Au2AgCu2In2 [C2/m] was studied in r²SCAN, where its DOS within ~0.2 eV of E_F equals 0.251 states/eV per atom.
rutile SnO₂ [#136] (applied [110]–[001] shear of +1.5%) was studied in evGW@r²SCAN, where its theoretical minimum direct band gap equals 3.614 eV. When unstrained SnO2 (rutile, P42/mnm) is measured, the band gap is 3.5 eV.
Zn₇P₁₀ [#43] was studied in r²SCAN, where its theoretical nonpolar reference bandgap equals 1.41 eV.
PbThI₆ [#163] was studied in r²SCAN+rVV10, where its average on-site force constant of Pb equals 50 N/m, its average on-site force constant of Th equals 152 N/m and its average on-site force constant of I equals 46 N/m.
Within r²SCAN+rVV10, amorphous Se₃₉Sb₃₅Ge₂₆ (remark: a learned potential made the glass; this method failed its lab check; its conductivities tend to be low) is found to have a diffuson thermal conductivity (Allen-Feldman) at 300 K of 0.161 W/(m K) and a heat diffusivity at 300 K of 0.117 mm²/s.
Cu3Au-type Ni₃Sn was studied in PBEsol, where its volume equals 12.4 A^3/atom. When it is measured, the volume is 13.03 Å³/atom (diffraction).
RbLiCuAs [#11] (under biaxial strain of +3% in the (001) plane) was studied in evGW0@PBEsol, where its theoretical band gap E_g equals 1.00 eV.
A (100)-oriented surface of Li₄SeO₅ [#15] (outermost layer Li, subsurface O and Li) was studied in r²SCAN, where its surface formation energy equals 0.76 J/m2.
AuIrS2 [R-3m] was studied in r²SCAN, where its mean net atomic charge of Au from Bader analysis equals 0.15 e, its mean net atomic charge of Ir from Bader analysis equals 0.62 e and its mean net atomic charge of S from Bader analysis equals -0.38 e.
Sr₂Mn₃As₂O₂ [#119] (in the unit cell of Ba₂Mn₃As₂O₂) was studied in HISS (remark: doubtful), where its theoretical band gap E_g equals 1.05 eV.
HfV₂Al₄ [#139] was studied in WC (remark: doubtful: it includes the strain energy of another functional's geometry), where its ΔE_f equals -0.34 eV atom⁻¹.
NbRu3 [Pm-3m] (on the lattice of NbNi3) was studied in r²SCAN, where its average nearest-neighbour interatomic distance equals 2.582 Å and its average distance from the Ru site to its 12 nearest neighbors equals 2.582 Å.
An O-site vacancy (VO) in R-Nb₂O₅ [#12] (Wyckoff site 4i, x = 0.15, y = 0, z = 0.51) was studied in DD-RSH-CAM (remark: further charges may be stable), where its full width at half maximum of the emission band at 300 K for hole capture at charge +1 equals 0.65 eV.
Within r²SCAN, Mnᵢ diffusion in MgO (doubly positive, unpaired electrons: 5) is found to have a barrier to long-range migration in three dimensions of 0.67 eV.
An As substitutional on Te (AsTe) in orthorhombic RuTe₂ (in the growth environment that most promotes this defect) was studied in r²SCAN with HSE06 band edges (remark: further charges may be stable), where its formation energy at the VBM for charge state -1 equals 1.03 eV.
Within PBEsol, CsGeSe₃ [#2] is found to have a compression modulus of 14 GPa.
BaPtUO6 [P-31c] was studied in r²SCAN, where its nearest-neighbour Pt–O distance equals 2.03 Å, its nearest-neighbour U–O distance equals 2.10 Å and its nearest-neighbour Ba–O distance equals 2.68 Å.
Within r²SCAN, Pt7AlSn2 [I4/mmm] is found to have a theoretical E_g^SOC of 0.00 eV.
R3̄m B(011̄2) deposited on R3̄c Al₂O₃(011̄2) was studied in r²SCAN+rVV10, where its work per unit area to separate the interface into two free surfaces equals 2.75 J/m2, its d_min (film–substrate) equals 1.48 Å and its interface dipole equals 2.04 eV.
InCdSb [#186] was studied in r²SCAN, where its calculated density equals 6.935 g/cm³, its average nearest-neighbour interatomic distance equals 2.996 Å, its a-axis lattice constant equals 4.309 Å, its cell length c equals 10.39 Å and its average distance from the Cd site to its 6 nearest neighbors equals 3.052 Å.
Holes in AgAlTe₂ [#122] was studied in PBEsol on HSE06 bands with spin–orbit coupling, where its drift mobility at 300 K equals 240 cm2/V·s, its weighted mobility μ_w at 300 K equals 87 cm2/V·s, its diffusion constant at 300 K equals 6.2 cm²/s, its momentum relaxation time at 300 K equals 69 fs, its percentage of resistivity due to acoustic-phonon scattering, rounded to the nearest 5 percent equals 5 and its conductivity effective mass at 300 K equals 0.52 mₑ.
Cu₃AgIn₄Te₈ [#160] was studied in PBEsol, where its DOS within ~0.4 eV of E_F equals 0.162 states/eV per atom and its mixing energy relative to CuInTe₂ and AgInTe₂ in the R3m structure equals 0.488 meV per atom.
A (114)-oriented surface of Ta₂NbW₄Re₂ [#139] was studied in r²SCAN, where its surface formation energy equals 3.66 J/m2.
A Li self-interstitial (Liᵢ) in LiBeP [#129] was studied in r²SCAN with HSE06 band edges, where its trap level E_t − E_v (+1/0) equals 1.75 eV and its trap depth E_c − E_t (+1/0) equals 0.02 eV.
Within r²SCAN+rVV10, P3₁21 BaZnO₂(101̄0) deposited on I4/mmm Bi₂O₂Se(101) is found to have a work per unit area to separate the interface into two free surfaces of 1.12 J/m2, a d_min (film–substrate) of 2.00 Å and an interface dipole of -0.679 eV.
An O substitutional on P (OP) in chalcopyrite MgGeP₂ was studied in r²SCAN with HSE06 band edges, where its trap level E_t − E_v (+1/0) equals 0.45 eV, its trap depth E_c − E_t (+1/0) equals 1.66 eV, its trap level E_t − E_v (0/-1) equals 1.24 eV and its trap depth E_c − E_t (0/-1) equals 0.87 eV.
PmP₂O₆Br [#4] was studied in r²SCAN+rVV10, where its ΔE_f equals -2.64 eV atom⁻¹.
Na₃Pd [#139] was studied in SCAN, where its DOS within ~0.2 eV of E_F equals 0.369 states/eV per atom and its average band velocity magnitude at E_F equals 6.360 10⁵ m/s.
a Pm3̄m SrZrO₃(110)/R3̄c GaF₃(101̄4) heterostructure was studied in r²SCAN+rVV10 with HSE06 band edges, where its valence band step from GaF₃ to SrZrO₃ equals 3.60 eV and its conduction band step from GaF₃ to SrZrO₃ equals 0.69 eV.
Within r²SCAN, ZrSiS [#129] is found to have a compression modulus of 133 GPa. Experiment gives it a bulk modulus of 141 GPa (tetragonal PbFCl-type, high-pressure synchrotron XRD).
Within r²SCAN, Pd9Ag2Au [P4/mmm] (remark: metallic, and in good metals electrons carry most of the heat) is found to have a K/μ of 3.29, a longitudinal wave velocity of 4.33 km/s, a v_t of 2.01 km/s, an average speed of sound of 2.27 km/s, a Debye temperature (Θ_D) of 271 K and a κ_min of 0.75 W/(m K).
Within r²SCAN, CaY2O4 [Cmcm] is found to have a constant-volume specific heat (Cv, 298 K) of 0.511 J/g·K.